Measurements on C8H10O5 (P21, Z = 2, 123 K, diffraction) yield a cell volume V of 403 Å³.

Measurements on ZrC (Fm-3m, Z = 4, 298 K, diffraction) yield a cell volume V of 104 Å³.

Measurements on ZnP2H8C3O6 (P21/c, Z = 4, 100 K, diffraction) yield a cell volume V of 785 Å³.

Measurements on ScRu2 (MgZn2 type (C14), P63/mmc, 12 atoms per cell) yield a cell volume V of 199 Å³.

Measurements on CsDyZnS3 (Cmcm, 24 atoms per cell) yield a cell volume V of 648 Å³.

By experiment, one obtains for HoAgSb2 (P4/nmm, Z = 2, polycrystal, quoted from Sologub et al.) a cell volume V of 190 Å³.

Measurements on LaBr3 (P63/m, Z = 2, diffraction) yield a cell volume V of 248 Å³.

Measurements on TbCo2Ge2 (I4/mmm, 10 atoms per cell, diffraction) yield a cell volume V of 160 Å³.

Measurements on YC2 (CaC2 type, I4/mmm, 6 atoms per cell, 297 K, neutron diffraction) yield a cell volume V of 83 Å³.

Measurements on ErAs (NaCl type, Fm-3m, 8 atoms per cell) yield a cell volume V of 190 Å³.

Measurements on GdVO4 (I41/amd, 24 atoms per cell, powder) yield a cell volume V of 328 Å³.

Measurements on Ca (γ (bcc), Im-3m, 2 atoms per cell, above 464 C) yield a cell volume V of 90 Å³.

By experiment, one obtains for Sc2MnIr5B2 (Ti3Co5B2 type, P4/mbm, 20 atoms per cell, 298 K) a cell volume V of 269 Å³.

By experiment, one obtains for Tl2HgSnSe4 (I-42m, Z = 2) a cell volume V of 445 Å³.

By experiment, one obtains for Pu5Os3 (W5Si3 type, I4/mcm, 32 atoms per cell, X-ray diffraction) a cell volume V of 671 Å³.

By experiment, one obtains for K3SbN3O9F3 (Cmc21, 76 atoms per cell, diffraction) a cell volume V of 1160 Å³.

By experiment, one obtains for GdCo2B2 (ThCr2Si2 type, I4/mmm, Z = 2) a cell volume V of 122 Å³.

By experiment, one obtains for KZnPO4 (Pna21, 28 atoms per cell, diffraction) a cell volume V of 428 Å³.

Measurements on MnVSbO6 (Pbcn, Z = 4, diffraction) yield a cell volume V of 396 Å³.

By experiment, one obtains for Sc3OsC4 (Immm, 16 atoms per cell, 293 K, X-ray diffraction) a cell volume V of 184 Å³.

By experiment, one obtains for ErFe4Cu3O12 (Im-3, 40 atoms per cell, 300 K, diffraction) a cell volume V of 391 Å³.

By experiment, one obtains for KZr2P3O12 (R-3c, hexagonal axes, 108 atoms per cell, diffraction) a cell volume V of 1570 Å³.

By experiment, one obtains for CsGeB3O7 (Pna21, Z = 4, 293 K, diffraction) a cell volume V of 657 Å³.

By experiment, one obtains for SrV3O7 (Pmmn, 22 atoms per cell, 262 K, diffraction) a cell volume V of 296 Å³.

Measurements on CuSe (klockmannite (covellite type), P63/mmc, 12 atoms per cell) yield a cell volume V of 232 Å³.

Measurements on C13H18N2O7 (P1, Z = 1, diffraction) yield a cell volume V of 361 Å³.

By experiment, one obtains for PH11C3NO3 (P21/c, 76 atoms per cell, 183 K, diffraction) a cell volume V of 650 Å³.

Measurements on PbO2 (P42/mnm, Z = 2, diffraction) yield a cell volume V of 83 Å³.

Measurements on Cr2NiO4 (I41/amd, 28 atoms per cell, diffraction) yield a cell volume V of 282 Å³.

By experiment, one obtains for TeAuBr8 (P-1, Z = 2, diffraction) a cell volume V of 675 Å³.

By experiment, one obtains for S (Fddd, 128 atoms per cell, diffraction) a cell volume V of 3320 Å³.

By experiment, one obtains for LiC5O4N4H7 (P1, Z = 1, 293 K, diffraction) a cell volume V of 198 Å³.